First-principles data

r2SCAN+U+rVV10 predicts that trigonal CrPbKCl6 (space group P312) has an energy above the convex hull of 58 meV/atom, a ρ_calc of 3.24 g/cm^3 and a formation energy per atom including spin-orbit coupling of -1.520 eV per atom.
r2SCAN+rVV10 gives trigonal Cs3RbTe2O6 (space group P-3m1) an electric field gradient (EFG) V_zz at oxygen nuclei of 10.5 ×10²¹ V/m², a η of the EFG at O of 0.18, a modulus of the oxygen nuclear quadrupole coupling e²Qq/h of 6.50 MHz and a highest-frequency O NQR line of 1.94 MHz.
r2SCAN+U gives trigonal PuCoNiO6 (space group P-31c) a N_V (300 K) of 2.4e+20 cm^-3, a valence-band separation E_v1 − E_v2 within the VBM spin channel of 0.00 eV and an E_VBM − E_VBM(opposite spin) of 0.47 eV.
In the lab, CoSe2 (Pa-3) at ambient pressure shows a volume of 16.76 Å³/atom (diffraction). r2SCAN predicts that monoclinic CoSe2 (space group C2/m) (at 6 GPa) has a volume per atom of 16 Å³/atom.
r2SCAN gives tetragonal AlPd2Pt (space group I4/mcm) a formation enthalpy of -0.7 eV per atom.
r2SCAN gives CaCu2GaF8 (space group C2/m) (remark: has imaginary modes; may be too low, without LO-TO splitting) a max. phonon frequency of 550 cm-1.
r2SCAN+rVV10 predicts that tetragonal CuTa (space group P4/nmm) has a calculated VBM–CBM gap of 0.0 eV.
r2SCAN predicts that monoclinic Au5Ag6Pt (space group C2/m) has a real part of the dielectric function at 633 nm of -10 and an ε″(633 nm) of 7.6.
r2SCAN+rVV10 gives K2Hg2Br5 (space group C2/m) a perceptual lightness L* of 50, an a* of 36, a b* coordinate in CIELAB colour space of 19 and a chroma (C*_ab) of 41.
r2SCAN+U gives NaMnF3 (space group R3c) a formation enthalpy of -3.0 eV per atom.
r2SCAN gives Mn2RuIr9 (space group P4/mmm) a logarithmic volume derivative of the magnetic moment of 1.09 and a bulk modulus (K) of 310 GPa.
PET-OMat-S (machine-learned potential) gives rhombohedral Al3Pt4La (space group R-3m) (+1.5% biaxial strain in the (11-20) plane) (remark: without LO-TO splitting) a highest Γ-point phonon frequency of 322 cm-1.
r2SCAN+rVV10 gives monoclinic Pb4O2SCl2 (space group C2/m) a volume per atom of 24 Å³/atom.
r2SCAN predicts that amorphous Zr59Ta34Ni7 (remark: a learned potential made the glass) has a density d of 9.58 g/cm^3.
r2SCAN+U gives trigonal Ti12Cu9Bi2O36 (space group P-3) an energy above the convex hull of 17 meV/atom, a ρ_calc of 5.80 g/cm^3 and a formation energy per atom including spin-orbit coupling of -2.351 eV per atom.
rVV10 gives monoclinic Ga2Te3Se2 (space group C2/m) a bulk modulus B of 22 GPa.
r2SCAN+U gives orthorhombic CaCo2O10P2 (space group Fddd) a logarithmic volume derivative of the magnetic moment of 0.83 and a bulk modulus (K) of 115 GPa.
r2SCAN+rVV10 gives a-Si-Ba-O (cation ratio Si:Ba = 63:37) (remark: a learned potential made the glass) a site-averaged Ba Born charge of 2.62 e, a site-averaged O Born charge of -1.79 e and a site-averaged Si Born charge of 3.09 e.
r2SCAN+rVV10 predicts that a film of BiAlO3(11-20) (R3c) on LaAlO3(10-14) (R-3c) has a shortest interatomic distance across the interface of 1.87 Å.
r2SCAN+rVV10 with HSE06 band edges gives I4/mmm WSi2(001) on Pnma LaInO3(100) (remark: this method failed a lab check: a barrier's change between two metals on one substrate) a Schottky barrier height for electrons of 0.861 eV and a Schottky barrier height for holes of 3.49 eV.
r2SCAN predicts that tetragonal Zn2Pt2Ba (space group I4/mmm) has a calculated VBM–CBM gap of 0.0 eV.
r2SCAN, against HSE06's band edges gives an Al_Si center in X2-Y2SiO5 a defect acceptor level above the valence band edge of 1.44 eV, an energy separation between the deepest defect level and the nearest band edge of 1.44 eV, a defect PL peak position of 3.83 eV and a classical barrier for nonradiative carrier capture of 2.97 eV.
r2SCAN+rVV10 predicts that hexagonal HfP (space group P63/mmc) has a volume per atom of 18 Å³/atom.
r2SCAN+rVV10 gives cubic Hg3MgSe4 (space group P-43m) (remark: doubtful: the gap is so narrow that the bands may be inverted) an electron effective mass m* of 0.03 m0.
r2SCAN predicts that Ba2Pd5P4 (space group Fmmm) has a real part of the dielectric function at 633 nm of 1.4 and an ε″(633 nm) of 10.
r2SCAN predicts that CaB6 (space group Pm-3m) has a perceptual lightness L* of 62, an a* of -1, a b* coordinate in CIELAB colour space of -7 and a chroma (C*_ab) of 7.
r2SCAN gives Cu2FeGeSe4 (space group I-42m) a F_vib(50 K) of 28 meV/atom, a F_vib(100 K) of 23 meV/atom, a F_vib(200 K) of 2 meV/atom, a F_vib(298 K) of -31 meV/atom, a F_vib(600 K) of -174 meV/atom and a F_vib(1000 K) of -423 meV/atom.
r2SCAN and r2SCAN+rVV10 predicts that tetragonal BiAl2P (space group I-42d) has an electronic dielectric constant of 10.6, a phonon contribution to the static permittivity of 2.11, an index of refraction of 3.26, a birefringence of 0.001, a sub-bandgap reflectance of 0.281 and an electronic polarizability α_e of 18.5 Å³ per formula unit.
r2SCAN predicts that orthorhombic ZnF2 (space group Pbcn) has a percent change in lattice parameter a per 1% change in volume of 0.38, an axial strain ε_b (%) at a volume strain of 1% of 0.35 and a percentage lattice strain Δc/c at 1% volume dilatation of 0.27.
LDA gives monoclinic Ga5Cu6Sc3 (space group C2/m) a mean density of states in a window of roughly ±0.4 eV centred on E_F of 0.508 states/eV per atom.
r2SCAN+U gives SrMn3(PO4)3 (space group Imma) (at 300 K) a cubic-to-harmonic force ratio in percent at classical thermal displacements of 14, a percent of heat-carrying phonon scattering due to four-phonon processes of 6 and a percent of lattice heat conduction due to interband phonon tunneling of 12.
r2SCAN gives monoclinic W2CuHoO8 (space group P2/c) a rigidity modulus of 35.1 GPa, an E of 94.5 GPa, a Poisson's ratio of 0.34, a ρ_calc of 8.31 g/cm^3, a bulk modulus (K) of 81.4 GPa and a universal anisotropy factor A_U of 3.8.